When orthorhombic Ba₂SnGe [Amm2, no. 38] (+1.5% biaxial strain in the (001) plane) is calculated with DFT-PBEsol, the volume is 36 Å³ per atom.
As measured, HfN (Fm-3m) has a volume of 11.53 Å³/atom (diffraction). When rock-salt hafnium nitride is calculated with LAK, the volume is 12 Å³ per atom.
In experiments on NiTe2 (P-3m1), the volume is 22.94 Å³/atom (diffraction). When CdI2-type nickel ditelluride is calculated with revTPSS, the volume is 22 Å³ per atom.
We ran r²SCAN+U on triclinic Y₂NpPuO₈ [P1̄, no. 2] and found that its volume is 13 Å³ per atom.
In the lab, unstrained Ta2O5 (Pmmm) shows a volume of 12.73 Å³/atom (diffraction). We ran DFT-HSE06 on monoclinic tantalum pentoxide [C2/m, no. 12] (-2.25% biaxial strain in the (010) plane) and found that its volume is 18 Å³ per atom.
In the lab, unstrained CuMnO2 (C2/m) shows a volume of 11.38 Å³/atom (diffraction). When triclinic CuMnO₂ [P1̄, no. 2] (+1% uniaxial strain along [100]) is calculated with DFT-PBEsol, the volume is 11 Å³ per atom.
In experiments on K3Mo10O30 (C2/m), the volume is 14.08 Å³/atom (diffraction). When potassium blue bronze (K₃Mo₁₀O₃₀) is calculated with r²SCANh, the volume is 14 Å³ per atom.
We ran DFT-r2SCAN on Hf2N [Pnnm] and found that its volume is 15 Å³ per atom.
When rhombohedral YCuAl₂ [R3̄m, no. 166] is calculated with DFT-r2SCAN, the volume is 18 Å³ per atom.
Experiment gives Zr3Al (Pm-3m) a volume of 21.18 Å³/atom (diffraction). When L12 Zr₃Al is calculated with AM05, the volume is 20 Å³ per atom.
We ran DFT-r2SCAN on rhombohedral Li₃Nb₃TeO₁₂ [R3, no. 146] and found that its volume is 11 Å³ per atom.
We ran r²SCAN+rVV10 on a disordered solid solution of Cu₂Cd₀.₄Zn₀.₆GeTe₄ [I4̄2m, no. 121] and found that its volume is 27 Å³ per atom.
When orthorhombic CoPt₆Cu₅ [Immm, no. 71] is calculated with DFT-PBEsol, the volume is 13 Å³ per atom.
We ran DFT-r2SCAN on ScAu4In [Cmmm] and found that its volume is 18 Å³ per atom.
When trigonal Sc₂Ru₅RhAl₄ [P3̄m1, no. 164] is calculated with SCAN, the volume is 14 Å³ per atom.
We ran r²SCAN+U on monoclinic BaV₆O₁₆ [Cm, no. 8] and found that its volume is 18 Å³ per atom.
We ran DFT-PBEsol on tetragonal InGaAl₂N₄ [I4̄, no. 82] (+3% biaxial strain in the (001) plane) and found that its volume is 12 Å³ per atom.
We ran DFT (LDA) on tetragonal Ni₂AuSn [I4/mmm, no. 139] and found that its volume is 14 Å³ per atom.
When orthorhombic Zn₂Ga₂O₅ [Pbca, no. 61] is calculated with DFT-r2SCAN, the volume is 11 Å³ per atom.
When rhombohedral RbBrF₂ [R3̄m, no. 166] (-0.75% biaxial strain in the (0001) plane) is calculated with vdW-DF-cx, the volume is 26 Å³ per atom.
When rhombohedral Pa₂O₂Se₂S [R3̄m, no. 166] is calculated with r²SCAN+rVV10, the volume is 20 Å³ per atom.
We ran DFT-r2SCAN on tetragonal Y₂Ag₇O₂Br₇Cl₂ [P4/nmm, no. 129] and found that its volume is 22 Å³ per atom.
We ran r²SCAN+rVV10 on orthorhombic TlSrI₃ [Cmcm, no. 63] and found that its volume is 42 Å³ per atom.
When Mg2Au3Ag4 [C2/m] (at 5 GPa) is calculated with EAM (force field), the volume is 17 Å³ per atom.